DFT results

[HSE] Zn3SeTe2 in C222, orthorhombic, biaxially strained by +0.75% in the (001) plane: lattice constant a = 4.298 Å, lattice constant b = 7.246 Å, lattice constant c = 9.447 Å, density = 5.986 g/cm³, mean distance to the nearest neighbour = 2.616 Å, shortest distance from Zn to its first shell of neighbours = 2.560 Å
[GGA-PBEsol] ordered Sn0.25Si0.25Ge0.5 in P3m1, trigonal, Sb(Si) (next to 1 Ge and 3 Si), 1 of 8 replaced: lattice constant a = 4.124 Å, lattice constant c = 13.68 Å, mean distance from the doped site to its 4 nearest neighbours = 2.666 Å, change in volume per atom = 2.285 %
[r²SCAN] intermetallic Mo2RhCo in Pmmm, orthorhombic, +1.2% [001] uniaxial strain: lattice constant a = 2.684 Å, lattice constant b = 3.772 Å, lattice constant c = 5.420 Å, density = 10.71 g/cm³, mean distance to the nearest neighbour = 2.624 Å, shortest distance from Co to its first shell of neighbours = 2.650 Å
[HSE] intermetallic TmAu2 in I4/mmm, tetragonal: lattice constant a = 3.672 Å, lattice constant c = 8.944 Å [measured: a = 3.648, c = 8.9 Å (MoSi2 type)]
[vdW-DF2] intermetallic AuGa2 in Fm-3m, cubic: lattice constant a = 6.627 Å [measured: a = 6.063 Å (fluorite)]
[SCAN] CeIn3 in Pm-3m: lattice constant a = 4.676 Å [measured: a = 4.68 Å (AuCu3 type)]
[revPBE] AuTeI in P21/c, monoclinic (remark: it relaxed far from the starting structure): lattice constant a = 10.249 Å, lattice constant b = 8.000 Å, lattice constant c = 7.503 Å, cell angle β = 91.82 degrees [measured: a = 7.313, b = 7.624, c = 7.255 Å (crystal structure determination, on the paper's own axes)]
[GGA-PBEsol] intermetallic Ca6AgGa5 in Cmmm, orthorhombic: lattice constant a = 5.105 Å, lattice constant b = 15.33 Å, lattice constant c = 7.256 Å, density = 4.076 g/cm³, mean distance to the nearest neighbour = 3.123 Å, shortest distance between two atoms = 3.117 Å
[rVV10] skippenite (Bi2Se2Te), Er(Bi), 1 of 14 replaced: lattice constant a = 4.319 Å, lattice constant c = 29.70 Å, mean distance from the doped site to its 6 nearest neighbours = 3.025 Å, change in volume per atom = -0.301 %
[r²SCAN] CuCd2InS4 (copper cadmium indium sulfide) in I-42m, tetragonal: lattice constant a = 5.683 Å, lattice constant c = 11.53 Å, density = 4.740 g/cm³, mean distance to the nearest neighbour = 2.399 Å, shortest distance between two atoms = 2.323 Å
[DFT-LDA] rock-salt LaN in Fm-3m, cubic: lattice constant a = 5.216 Å [measured: a = 5.302 Å (NaCl type)]
[r²SCAN] rhombohedral BaBiO3 in R-3, rhombohedral: lattice constant a = 6.196 Å, lattice constant c = 14.96 Å, density = 7.900 g/cm³, mean distance to the nearest neighbour = 2.264 Å, shortest distance from Bi to its first shell of neighbours = 2.126 Å, longest distance from Bi to its first shell of neighbours = 2.297 Å [measured: a = 6.173, c = 15.015 Å (diffraction); BaBiO3 (orthorhombic): density = 7.88 g/cm³]
[r²SCAN] intermetallic Mg2La3Sn in Cmmm, orthorhombic, +1.2% [010] uniaxial strain: lattice constant a = 5.379 Å, lattice constant b = 16.38 Å, lattice constant c = 4.262 Å, density = 5.165 g/cm³, mean distance to the nearest neighbour = 3.400 Å, shortest distance from La to its first shell of neighbours = 3.384 Å
[GGA-PBEsol] NaYCo4O8 in F-43m, Pt substituting for Co, 1 in 8: lattice constant a = 8.421 Å, mean distance from the doped site to its 6 nearest neighbours = 2.069 Å, change in volume per atom = 3.195 %
[r²SCAN] intermetallic Hf2MoRu in P4/mmm, tetragonal: lattice constant a = 3.252 Å, lattice constant c = 6.616 Å, density = 13.15 g/cm³, mean distance to the nearest neighbour = 2.821 Å
[r²SCAN] intermetallic Ir3Sn4 in R-3m, rhombohedral: lattice constant a = 4.175 Å, lattice constant c = 28.36 Å, density = 12.23 g/cm³, mean distance to the nearest neighbour = 2.683 Å
[HSE] AgBC4N4 in P-43m, cubic, under 1.5 GPa: lattice constant a = 5.705 Å, density = 1.992 g/cm³, mean distance to the nearest neighbour = 1.298 Å, shortest distance from B to its first shell of neighbours = 1.573 Å, longest distance from B to its first shell of neighbours = 1.573 Å, change in volume = -3.990 % [measured: AgBC4N4 (P-43m) at ambient pressure: a = 5.732 Å (single crystal, single-crystal X-ray diffraction); AgBC4N4 (cubic, P-43m) at ambient pressure: density = 1.964 g/cm³ (X-ray density)]
[vdW-DF2] Tm2S3 (thulium sulfide) in Ia-3, cubic: lattice constant a = 12.778 Å [measured: a = 12.449 Å (θ, Mn2O3 type)]
[r²SCAN] BaPdAgSb2 (barium palladium silver antimonide) in P4/nmm, tetragonal: lattice constant a = 4.808 Å, lattice constant c = 11.12 Å, density = 7.690 g/cm³, mean distance to the nearest neighbour = 2.926 Å, mean distance from Sb to its 4 nearest neighbours = 2.777 Å
[r²SCAN] intermetallic Ti3Co2Ga3 in P-62m, hexagonal: lattice constant a = 6.644 Å, lattice constant c = 2.968 Å, density = 6.887 g/cm³, mean distance to the nearest neighbour = 2.529 Å
[r²SCAN] B2 RuAl: lattice constant a = 2.982 Å, density = 8.017 g/cm³, mean distance to the nearest neighbour = 2.583 Å, shortest distance from Ru to its first shell of neighbours = 2.583 Å, longest distance from Ru to its first shell of neighbours = 2.583 Å [measured: a = 2.992 Å (diffraction), density = 7.95 g/cm³ (B2)]
[r²SCAN] RaCrS2 (radium chromium sulfide) in P4/nmm, tetragonal, ferromagnetically ordered: lattice constant a = 4.678 Å, lattice constant c = 9.313 Å, density = 5.577 g/cm³, mean distance to the nearest neighbour = 2.643 Å
[r²SCAN] intermetallic TiAu2 in I4/mmm, tetragonal: lattice constant a = 3.434 Å, lattice constant c = 8.582 Å [measured: a = 3.43 Å]
[r²SCAN] intermetallic RhAg8 in I4/mmm, tetragonal: lattice constant a = 8.595 Å, lattice constant c = 4.098 Å, density = 10.60 g/cm³, mean distance to the nearest neighbour = 2.833 Å, shortest distance between two atoms = 2.823 Å
[r²SCAN] Ca5Ga4Sn in P4/mmm: lattice constant a = 3.664 Å, lattice constant c = 18.67 Å, density = 3.962 g/cm³, mean distance to the nearest neighbour = 3.160 Å
[r²SCAN] Be2SSe in P-4m2, -0.8% uniaxial strain along [110]: lattice constant a = 3.541 Å, lattice constant c = 5.029 Å, density = 3.399 g/cm³, mean distance to the nearest neighbour = 2.153 Å, shortest distance from Be to its first shell of neighbours = 2.133 Å, longest distance from Be to its first shell of neighbours = 2.211 Å
[vdW-DF3-opt2] B1 LiCl: lattice constant a = 5.077 Å [measured: a = 5.14 Å (rock-salt, 323 K, salt in PDMS foam, dry N2, partly dehydrated, in situ XRD)]
[r²SCAN] Cd7HgSe7Te in P3m1, Au substituting for Cd (site 1 of 7), 1 in 21: lattice constant a = 4.364 Å, lattice constant c = 28.67 Å, mean distance from the doped site to its 4 nearest neighbours = 2.609 Å, change in volume per atom = -0.605 %
[r²SCAN] Mo2IrSi3 (molybdenum iridium silicide) in P4/mmm, tetragonal, biaxially strained by +1% in the (110) plane: lattice constant a = 2.998 Å, lattice constant c = 9.105 Å, density = 9.505 g/cm³, mean distance to the nearest neighbour = 2.575 Å, shortest distance from Ir to its first shell of neighbours = 2.613 Å, longest distance from Ir to its first shell of neighbours = 2.648 Å
[r2SCAN+D3(BJ)] TiSn2S3Se3 in P3m1, trigonal: lattice constant a = 3.663 Å, lattice constant c = 18.07 Å, density = 4.889 g/cm³, mean distance to the nearest neighbour = 2.571 Å
[r²SCAN] Al2BAs3 in I-4m2, tetragonal: lattice constant a = 3.773 Å, lattice constant c = 16.61 Å
[r²SCAN] intermetallic PtAg in R-3m, rhombohedral: lattice constant a = 2.798 Å, lattice constant c = 28.43 Å, density = 15.66 g/cm³, mean distance to the nearest neighbour = 2.798 Å, shortest distance from Pt to its first shell of neighbours = 2.798 Å, longest distance from Pt to its first shell of neighbours = 2.859 Å